When Li6Zr4S11 (P-1) is calculated with r2SCAN, the energy of formation is -1.71 eV/atom. When the (110) surface of MgHgGeS4 (I-4, #82) is calculated with HSE06, with the vacuum from r²SCAN+rVV10, the surface ionisation energy by HSE06 is 7.11 eV and the surface electron affinity by HSE06 at the most stable face is 4.44 eV. When SnSi5 (I-4m2, #119) (biaxially strained by -3% in the (001) plane) is calculated with PET-MAD-S 1.6 (machine-learned potential), the energy relative to the unstrained cell is 16.96 meV/atom and the mean in-plane stress, positive in tension is -4.207 GPa. We ran r²SCAN+U on KFeO2 (Ama2) and found that its largest atomic moment is 3.65 μB, its magnetisation is 0.00 T and its lead of parallel spins over the best other order is -357 meV per magnetic atom. Experimentally, KFeO2 (Pbca) has an ordered moment of 3.91 μB (for Fe, neutron powder diffraction). We ran r2SCAN on Zr5C3S (P63mc, #186) and found that its resistivity at 300 K of a square wire 8 nm wide in r2SCAN is 46.2 μΩ cm. We ran LDA on Mg3ZnO4 (P4/mmm) (-2.4% biaxial strain in the (001) plane, other dimensions held) and found that its calculated band gap is 2.76 eV. We ran HSE06 on (NH4)3Si4H8Cl3 (P2) and found that its calculated band gap is 3.87 eV. When Zn2PO4 (P-1, #2) is calculated with HSE06, the calculated band gap is 3.43 eV. When MgPb3Se4 (Pm-3m) is calculated with PBEsol, the density of states within about 0.4 eV of the Fermi level is 0.041 states/eV per atom, the shear modulus (Hill average) is 31.18 GPa, the Young's modulus (Hill average) is 78.79 GPa, the Poisson's ratio (Hill average) is 0.264, the longitudinal speed of sound in a polycrystal is 3.608 km/s and the transverse speed of sound in a polycrystal is 2.045 km/s. When the (111) surface of L12 PaIr3 is calculated with r2SCAN, the surface energy is 2.30 J/m2. We ran r2SCAN on Nb2AlC MAX phase (P63/mmc) and found that its volume is 14.5 Å³/atom. When RbVCl3 (P63/mmc, #194) (double counting: following, kelvin: 600) is calculated with PBEsol+DMFT at 600 K, the magnetic ions' share of the states at the poorer edge of that gap is 87 %.